Computed values

C$_{5}$H$_{11}$N$_{3}$S (P2$_{1}$/c, No. 14)
functional: r2SCAN+rVV10
mean atomic volume: 9.0 Å³/atom
expt.: volume 9.18 Å³/atom (213 K, diffraction)